DFT results

According to r2SCAN, Cs2LiAgBr4 (space group P-4m2) has an average volume per atom of 34 Å³/atom.
According to EAM (force field), AgCuAl$_{2}$ (space group P4/mmm) (remark: doubtful: it relaxed to a cell whose proportions differ from the given one's by over 8%) has an average volume per atom of 16 Å³/atom.
According to PET-OMAD-S (machine-learned potential), rock salt TlBr (space group Fm$\bar{3}$m) has an average volume per atom of 35 Å³/atom. Measurements on TlBr (Pm-3m) find a volume of 31.52 Å³/atom (diffraction).
According to r²SCAN+rVV10, PbCdSe$_{2}$ (space group P3m1) has an average volume per atom of 29 Å³/atom.